With r2SCAN+rVV10, we obtain for a-(HfO$_{2}$)$_{0.804}$(TiO$_{2}$)$_{0.138}$(La$_{2}$O$_{3}$)$_{0.058}$ (remark: a learned potential made the glass) a vibrational entropy S$_{vib}$ at 300 K of 2.47 k_B per atom and an E$_{ZPE}$ of 67.0 meV/atom. With r2SCAN meta-GGA, we obtain for orthorhombic MgIr$_{2}$B$_{2}$ in Fddd an energy above the ground-state hull of 0.0 meV/atom, a cohesive energy of 6.16 eV per atom, a density of states at the Fermi energy of 0.08 per eV per atom, an unenhanced Sommerfeld coefficient γ of 0.95 mJ/(mol K²), a crystallographic density D$_{x}$ of 10.44 g/cc and a ΔH$_{f}$ (incl. SOC) of -0.474 eV per atom. With r2SCAN, quasi-harmonic to first order, at constant pressure, with the electrons' part, if any, we obtain for rhombohedral TiNb$_{2}$C$_{2}$ in R$\bar{3}$m a heat capacity at constant pressure at 300 K (r2SCAN) of 95.0 J/(mol K). With r2SCAN meta-GGA, we obtain for rhombohedral YAg$_{2}$Zn$_{9}$ in R$\bar{3}$m an energy above the ground-state hull of 46 meV/atom, a cohesive energy of 2.11 eV per atom, a density of states at the Fermi energy of 0.20 per eV per atom, an unenhanced Sommerfeld coefficient γ of 5.6 mJ/(mol K²) and a crystallographic density D$_{x}$ of 7.84 g/cc. With r2SCAN meta-GGA, we obtain for monoclinic Pb$_{2}$UTeO$_{8}$ in P2$_{1}$/c a C$_{V}$,m at 50 K of 62 J/(mol K), a C$_{V}$,m at 100 K of 122 J/(mol K), a C$_{V}$,m at 200 K of 199 J/(mol K), a C$_{V}$,m at 298 K of 240 J/(mol K), a C$_{V}$,m at 600 K of 281 J/(mol K) and a C$_{V}$,m at 1000 K of 292 J/(mol K). With r2SCAN meta-GGA, we obtain for Sn-doped Ni$_{3}$In$_{7}$ (Sn on 4/14 In sites) a relative volume change upon formation from the pure elements of -10.5 %, a formation enthalpy of -0.171 eV/atom and an energy relative to the lowest-energy decomposition products of 0.0081 eV/atom. With PBEsol+DMFT, we obtain for orthorhombic CrAl(110) surface in Imma (slab thickness = 3.7 Å) a Sommerfeld coefficient of 7.424 mJ/(mol K²). With r2SCAN meta-GGA, we obtain for tetragonal Sc$_{2}$HfAuN in P4/mmm an energy above the ground-state hull of 35 meV/atom, a cohesive energy of 5.75 eV per atom, a density of states at the Fermi energy of 0.41 per eV per atom, an unenhanced Sommerfeld coefficient γ of 4.80 mJ/(mol K²), a crystallographic density D$_{x}$ of 9.51 g/cc and a ΔH$_{f}$ (incl. SOC) of -1.251 eV per atom. Calculations on monoclinic RhPd$_{2}$Pt$_{2}$ in C2/m with r2SCAN meta-GGA yield an energy above the ground-state hull of 28 meV/atom, a cohesive energy of 5.01 eV per atom, a density of states at the Fermi energy of 1.23 per eV per atom, an unenhanced Sommerfeld coefficient γ of 14.50 mJ/(mol K²), a crystallographic density D$_{x}$ of 15.73 g/cc and a ΔH$_{f}$ (incl. SOC) of -0.009 eV per atom. With r2SCAN+rVV10, we obtain for orthorhombic MnGaSe$_{3}$ in Cmc2$_{1}$ an energy above the ground-state hull of 26 meV/atom, a cohesive energy of 3.64 eV per atom, a density of states at the Fermi energy of 0.25 per eV per atom, an unenhanced Sommerfeld coefficient γ of 2.95 mJ/(mol K²) and a crystallographic density D$_{x}$ of 5.26 g/cc. Calculations on Ti5TaCo4 in P4/mmm with r2SCAN meta-GGA yield an energy above the ground-state hull of 17 meV/atom, a cohesive energy of 5.34 eV per atom, a density of states at the Fermi energy of 0.68 per eV per atom, an unenhanced Sommerfeld coefficient γ of 16.0 mJ/(mol K²), a crystallographic density D$_{x}$ of 7.68 g/cc and a ΔH$_{f}$ (incl. SOC) of -0.313 eV per atom. Calculations on tetragonal Ca$_{2}$Ni$_{4}$RhGe$_{3}$ in P$\bar{4}$m2 with r2SCAN meta-GGA yield an energy above the ground-state hull of 89 meV/atom, a cohesive energy of 4.44 eV per atom, a density of states at the Fermi energy of 0.80 per eV per atom, an unenhanced Sommerfeld coefficient γ of 18.9 mJ/(mol K²) and a crystallographic density D$_{x}$ of 6.62 g/cc. With PET-MAD, harmonic, on a structure that the potential relaxed and DFT didn't, we obtain for triclinic GeTa$_{2}$Te$_{6}$ in P1 an upper edge divided by lower edge of the lowest-frequency gap in the phonon spectrum computed with a machine-learning force field (1 without a gap) of 1, a zero-point energy from a machine-learned potential of 21.3 meV/atom and a vibrational entropy at 298 K by a learned potential of 387.0 J/(mol K). With r2SCAN+rVV10, we obtain for a-(HfO$_{2}$)$_{0.87}$(Al$_{2}$O$_{3}$)$_{0.13}$ (remark: a learned potential made the glass) a vibrational entropy S$_{vib}$ at 300 K of 2.27 k_B per atom and an E$_{ZPE}$ of 72.2 meV/atom. With r2SCAN+rVV10, we obtain for KCd4Sb3 in R-3m an energy above the ground-state hull of 0.0 meV/atom, a cohesive energy of 2.07 eV per atom, a density of states at the Fermi energy of 0.03 per eV per atom, an unenhanced Sommerfeld coefficient γ of 0.56 mJ/(mol K²), a crystallographic density D$_{x}$ of 5.82 g/cc and a ΔH$_{f}$ (incl. SOC) of -0.243 eV per atom. With r2SCAN meta-GGA, we obtain for cubic FeGe a C$_{V}$,m at 50 K of 11.0 J/(mol K), a C$_{V}$,m at 100 K of 29.6 J/(mol K), a C$_{V}$,m at 200 K of 43.0 J/(mol K), a C$_{V}$,m at 298 K of 46.6 J/(mol K), a C$_{V}$,m at 600 K of 49.0 J/(mol K) and a C$_{V}$,m at 1000 K of 49.6 J/(mol K). Experimentally, it has a heat capacity of 51.7 J/(mol K) (cubic B20, single crystal, 298 K, heat-pulse calorimetry). With PBEsol+DMFT, we obtain for tetragonal MgScRh in I4mm a Sommerfeld coefficient of 2.361 mJ/(mol K²). With r2SCAN+U, we obtain for monoclinic RbCr(C$_{2}$O$_{4}$)$_{2}$·2H$_{2}$O in C2/m a C$_{V}$,m at 50 K of 68 J/(mol K), a C$_{V}$,m at 100 K of 128 J/(mol K), a C$_{V}$,m at 200 K of 210 J/(mol K), a C$_{V}$,m at 298 K of 270 J/(mol K), a C$_{V}$,m at 600 K of 372 J/(mol K) and a C$_{V}$,m at 1000 K of 430 J/(mol K). With PBEsol+DMFT, we obtain for IrRuO4 in P-421m (2 + 2 superlattice) a Sommerfeld coefficient of 10.200 mJ/(mol K²). Calculations on monoclinic Pd$_{2}$Au$_{3}$Ga$_{2}$ in C2/m with r2SCAN meta-GGA yield an energy above the ground-state hull of 90 meV/atom, a cohesive energy of 3.74 eV per atom, a density of states at the Fermi energy of 0.29 per eV per atom, an unenhanced Sommerfeld coefficient γ of 4.76 mJ/(mol K²), a crystallographic density D$_{x}$ of 13.93 g/cc and a ΔH$_{f}$ (incl. SOC) of -0.292 eV per atom. Calculations on B3 AlAs with r2SCAN meta-GGA yield a directionally averaged linear coefficient of thermal expansion (CTE) at 300 K of 4.313 ppm/°C, a Grüneisen parameter at 300 K of 0.622, an isobaric heat capacity at 300 K of 43.98 J/(mol K) and a 298.15 K entropy of 53.04 J/(mol K). In the lab, it shows a linear thermal expansion coefficient of 5.2 10⁻⁶/K (sphalerite, 300 to 1100 K, mean, from lattice parameter data), a Grüneisen parameter of 0.66 (high-temperature value, thermal expansion), a heat capacity of 45.8 J/(mol K) (cubic, 300 K) and a standard entropy of 60.2 J/(mol K) (cubic, 298 K). With r2SCAN meta-GGA, we obtain for HfTiCuZn in F-43m an energy above the ground-state hull of 71 meV/atom, a cohesive energy of 4.25 eV per atom, a density of states at the Fermi energy of 0.67 per eV per atom, an unenhanced Sommerfeld coefficient γ of 6.36 mJ/(mol K²), a crystallographic density D$_{x}$ of 9.11 g/cc and a ΔH$_{f}$ (incl. SOC) of -0.149 eV per atom. Calculations on hexagonal CrRh$_{2}$(0001) surface in P6$_{3}$/mmc (slab thickness = 12.7 Å) with PBEsol+DMFT yield a Sommerfeld coefficient of 6.750 mJ/(mol K²). Calculations on tetragonal Na$_{5}$Tm$_{4}$Si$_{4}$O$_{16}$F in I$\bar{4}$ with r2SCAN meta-GGA yield a phonon entropy at 50 K of 36 J/(mol K), a phonon entropy at 100 K of 150 J/(mol K), a phonon entropy at 200 K of 393 J/(mol K), a phonon entropy at 298 K of 594 J/(mol K), a phonon entropy at 600 K of 1026 J/(mol K) and a phonon entropy at 1000 K of 1386 J/(mol K). With DFT (PBEsol), we obtain for tetragonal CaN$_{2}$ in I4/mmm a min. optical phonon freq. at Γ (imag. as negative) of 275.6 cm-1, a directionally averaged linear coefficient of thermal expansion (CTE) at 300 K of 18.84 ppm/°C, a linear thermal expansion coefficient perpendicular to the c axis at 300 K of 23.87 ppm/°C, a linear thermal expansivity along c at 300 K of 8.788 ppm/°C, a Grüneisen parameter at 300 K of 1.841 and an isobaric heat capacity at 300 K of 61.74 J/(mol K). With PET-MAD, harmonic, on a structure that the potential relaxed and DFT didn't, we obtain for trigonal Ag$_{4}$PtSe$_{3}$ in P$\bar{3}$ an upper edge divided by lower edge of the lowest-frequency gap in the phonon spectrum computed with a machine-learning force field (1 without a gap) of 1, a zero-point energy from a machine-learned potential of 22.6 meV/atom and a vibrational entropy at 298 K by a learned potential of 335.2 J/(mol K). With PBEsol+DMFT, we obtain for La2Ru2SnSi in P4mm a Sommerfeld coefficient of 10.704 mJ/(mol K²). With first-order quasi-harmonic phonons in HSE06 (with r2SCAN's k-mesh correction), we obtain for beta-Mg$_{2}$Si a HSE06 direction-averaged linear CTE at 300 K of 13.82 ppm/°C, a linear expansion coefficient α averaged over 300–1000 K with the HSE06 hybrid functional of 14.9 ppm/°C, a HSE06 Grüneisen parameter γ at 300 K of 1.34, a HSE06 thermal pressure coefficient at 300 K of 2.34 MPa/K, a Reuss bulk modulus B$_{R}$ at 300 K (HSE06) of 55.2 GPa and a heat capacity at constant pressure at 300 K by HSE06 of 68.4 J/(mol K). Experiment gives it a linear thermal expansion coefficient of 14.8 10⁻⁶/K (CaF2 type), a Grüneisen parameter of 1.32 (high-temperature value, thermal expansion), a bulk modulus of 57 GPa and a heat capacity of 68.43 J/(mol K) (298.15 K, calorimetry). Calculations on orthorhombic Ca$_{2}$MoO$_{4}$ in Cmce (under an applied pressure of 8 GPa) with PBEsol+DMFT yield a Sommerfeld coefficient of 10.794 mJ/(mol K²). Calculations on Mg8InGa2 in P-1 with r2SCAN meta-GGA yield an energy above the ground-state hull of 68 meV/atom, a cohesive energy of 2.04 eV per atom, a density of states at the Fermi energy of 0.35 per eV per atom, an unenhanced Sommerfeld coefficient γ of 9.1 mJ/(mol K²) and a crystallographic density D$_{x}$ of 3.22 g/cc. Calculations on Sr2Pd2Ag3 in C2/m with r2SCAN meta-GGA yield an energy above the ground-state hull of 60 meV/atom, a cohesive energy of 3.27 eV per atom, a density of states at the Fermi energy of 0.35 per eV per atom, an unenhanced Sommerfeld coefficient γ of 5.81 mJ/(mol K²) and a crystallographic density D$_{x}$ of 7.46 g/cc. Calculations on orthorhombic Sc$_{4}$PBr$_{6}$ in Pbam with r2SCAN+rVV10 yield an energy above the ground-state hull of 0.0 meV/atom, a cohesive energy of 4.51 eV per atom, a density of states at the Fermi energy of 0.23 per eV per atom, an unenhanced Sommerfeld coefficient γ of 6.1 mJ/(mol K²) and a crystallographic density D$_{x}$ of 3.78 g/cc.